DFT results

* Ia-3 Sc2O3(100) on Fm-3m PbSe(100): r²SCAN+rVV10 work of separation 0.956 J/m^2, shortest interatomic distance across the interface 2.27 Å, interfacial dipole -0.509 eV
* monoclinic CsRb2HfBr8 (space group P2/m, No. 10): r²SCAN+rVV10 absolute value of eQV_zz/h at the rubidium nucleus 8.70 MHz, highest NQR transition frequency for Rb 4.38 MHz, V_zz at the Hf nucleus 3.85 ×10²¹ V/m², Hf-site field-gradient asymmetry parameter 1, absolute value of eQV_zz/h at the hafnium nucleus 313 MHz, highest NQR transition frequency for Hf 59.9 MHz
* AgAuAl2O4 (space group P-6m2): HSE06 with spin–orbit coupling intrinsic σ/τ along the a axis at 900 K 0.0027 ×10¹⁸ per Ω m s, undoped conductivity σ along lattice vector c divided by scattering time τ at 900 K 0.0032 ×10¹⁸ per Ω m s
* orthorhombic BaB2Se6 (space group Cmce, No. 64): DFT (r2SCAN) electron density-of-states effective mass 2.9 m0, electron effective density of states (Nc) at 300 K 1.2e+20 cm⁻³, splitting between the lowest and second-lowest conduction bands 0.07 eV, effective mass of a hole (m*_h) 0.78 m0, m*_DOS,h 0.78 m0, effective valence band density of states (300 K) 1.7e+19 cm⁻³
* trigonal YGaTeO6 (space group P-31c, No. 163): hybrid DFT (HSE06) formation energy per atom -2.11 eV/atom
* monoclinic Ba2Mn2Rh2As3P (space group C2, No. 5), under 1.5 GPa pressure: DFT (PBEsol) V/N 19.6 Å³/atom
* tetragonal Ca2Pt3ZnGa4 (space group P-4m2, No. 115): DFT (r2SCAN) V/N 18.7 Å³/atom
* BaSrNF (space group R3m), electrons: r²SCAN with spin–orbit coupling thermopower S with 1e+18 carriers/cm³ at 300 K -500 μV/K, thermopower S with 1e+19 carriers/cm³ at 300 K -316 μV/K, thermopower S with 1e+20 carriers/cm³ at 300 K -171 μV/K, thermopower S with 1e+21 carriers/cm³ at 300 K -57 μV/K
* tetragonal ReAlGe (space group P4/nmm, No. 129): DFT (r2SCAN) high-frequency dielectric constant ε_∞ (r2SCAN) 18.51
* tetragonal MgZnTe2 (space group I-42d, No. 122), antisite Te on the Zn sublattice (Te_Zn), at the defect's most favorable μ limit: r²SCAN+rVV10 with HSE06 band edges midgap formation energy 1.75 eV
* rhombohedral ZrNiSi4 (space group R-3m, No. 166), keeping the TiNiSi4 lattice: DFT (LDA) DOS near E_F (about ±0.2 eV) 0.237 states/eV per atom
* rhombohedral NbCr2C2 (space group R-3m, No. 166), ε = +1.5% along [1-100], all other strain components zero: DFT (r2SCAN) calculated bandgap energy 0.00 eV
* tetragonal TmRh2Si2 (space group I4/mmm, No. 139): DFT (r2SCAN) CIE 1976 lightness 79, color coordinate a* -4, colour coordinate b* 10, C* (CIELAB color) 11
* Ta2NbSi6 (space group C222): DFT (r2SCAN) ε″ (interband, 0.5 eV) 40, ε″ (interband, 0.75 eV) 12, ε″ (interband, 1 eV) 9.5, ε″ (interband, 1.25 eV) 13, ε″ (interband, 1.5 eV) 18, ε″ (interband, 2 eV) 15
* amorphous O0.6La0.2Al0.2, Li interstitial defect (Li_i): hybrid DFT (HSE06) (remark: this method failed its lab check; a learned potential made the glass) standard deviation of the (+1/0) trap level above E_V among sites 0.24 eV
* rhombohedral MgMnO3 (space group R-3, No. 148), temperature: 300: Boltzmann equation in PET-OMat, on a structure that the potential relaxed and DFT didn't (remark: without scattering by spins) mean phonon thermal conductivity κ_ph at 300 K from the Peierls-Boltzmann equation with a learned interatomic potential 17.89 W/(m K), phonon thermal conductivity in the direction of highest conductivity at 300 K from Boltzmann transport calculations with an ML potential 19.65 W/(m K), lattice contribution to the thermal conductivity at 300 K, minimized over direction (Boltzmann equation, ML interatomic potential) 14.36 W/(m K), max-to-min anisotropy ratio of the phonon thermal conductivity at 300 K from BTE calculations with a machine-learned force field 1.37, average lattice thermal conductivity without isotope scattering at 300 K from the Boltzmann transport equation with a machine-learned interatomic potential 18.12 W/(m K), aa component of the lattice thermal conductivity tensor at 300 K (phonon Boltzmann equation, ML interatomic potential) 19.65 W/(m K)
* Pt4PdCu7 (space group P-3m1): HSE12s c33 265.4 GPa, c44 47.25 GPa, Poisson's ratio (Voigt–Reuss–Hill average) 0.330
* tetragonal zirconium silicate (ZrSiO4) (space group I4_1/amd, No. 141), N–P complex (N_O–P_Si): DFT (r2SCAN) (remark: the host may rearrange around N_O–P_Si(+3)) metastable (3+/4+) CTL above the VBM -0.38 eV
* monoclinic C6H2F4O2 (space group P2_1/c, No. 14): r²SCAN+D3(BJ) effective mass of electrons 0.62 m0
* cubic VRuIrAl (space group F-43m, No. 216): DFT (r2SCAN) site-resolved magnetic moment (V) 1.00 Bohr magnetons, site-resolved magnetic moment (Ru) -0.08 Bohr magnetons
* monoclinic manganese metasilicate (MnSiO3) (space group P2_1/c, No. 14), absolute temperature 300 K: r²SCAN+U third-order force as a percentage of the second-order force for classical thermal displacements 14, percentage of the inverse lifetime of heat-carrying phonons due to four-phonon collisions 10, percentage of κ_lat carried by phonon coherences 18
* Mn2Pd7Cu2 (space group Imm2): DFT (r2SCAN) largest magnetic moment from the spin density integrated over an atomic sphere 4.03 Bohr magnetons, average spin splitting within 1 eV below the valence band maximum 0.027 eV, avg. spin splitting (CBM to CBM + 1 eV) 0.051 eV, min E(other magnetic orders) − min E(altermagnetic orders) 2.1 meV per magnetic atom
* cubic V6RhSi (space group Pm-3, No. 200): DFT (r2SCAN) ε″ (interband, 3 eV) 19, ε″ (interband, 5 eV) 10
* SrY2Si3O10 (space group P-1), N on O's site, site 2i at 0.24 0.89 0.49: r²SCAN with HSE06 band edges (+/2+) CTL above the VBM 0.94 eV, (+/2+) CTL below the CBM 5.88 eV, (0/+) CTL above the VBM 1.58 eV, donor ionization energy (0/+) 5.23 eV, acceptor ionization energy (-/0) 2.69 eV, (-/0) CTL below the CBM 4.13 eV
* Y2ScPd2 (space group P4/mbm): DFT (r2SCAN) spectral position of the reflectivity minimum 420 nm, reflectance R(λ_dip) 34 %
* monoclinic CaLa2Se4 (space group P2/m, No. 10): r²SCAN+rVV10 shifted to the HSE06 gap refractive index at 589 nm at 37° to the c axis 2.57, refractive index along the b axis at 589 nm 2.67, refractive index for 589 nm light polarised at an angle of 18° to the a-axis 2.72
* tetragonal LaPdGaN (space group P4/nmm, No. 129), neutral vacancy on the Ga sublattice (V_Ga), 32-atom host supercell: hybrid DFT (HSE06) DOS near E_F (about ±0.4 eV) 0.237 states/eV per atom
* orthorhombic copper niobate, neutral vacancy on the O sublattice (V_O), 8d site (0.08, 0.09, 0.84), O-rich conditions: DFT (r2SCAN) formation energy 3.33 eV
* (101)-oriented tetragonal La3Ti2N6 surface (space group I4/mmm, No. 139), film 3.9 angstroms in thickness: DFT (PBEsol) γ_surf 1.18 J/m^2
* C12H16N6NiO2S2 (space group P-1): r²SCAN+rVV10 V/N 10.3 Å³/atom [lab value: volume = 11.05 Å³/atom (293 K, diffraction)]
* MgO, C migration by the interstitial mechanism, rock-salt, charge 0, unpaired electrons: 2: DFT (r2SCAN) (remark: this method missed its lab check) barrier to long-range migration in 3D 2.91 eV
* orthorhombic Sr2ReO3N (space group Cmcm, No. 63): DFT (r2SCAN) V_zz at the Sr nucleus -4.01 ×10²¹ V/m², Sr-site field-gradient asymmetry parameter 0.03, absolute value of eQV_zz/h at the strontium nucleus 29.6 MHz, highest NQR transition frequency for Sr 4.93 MHz, V_zz at the Re nucleus 19.2 ×10²¹ V/m², Re-site field-gradient asymmetry parameter 0.40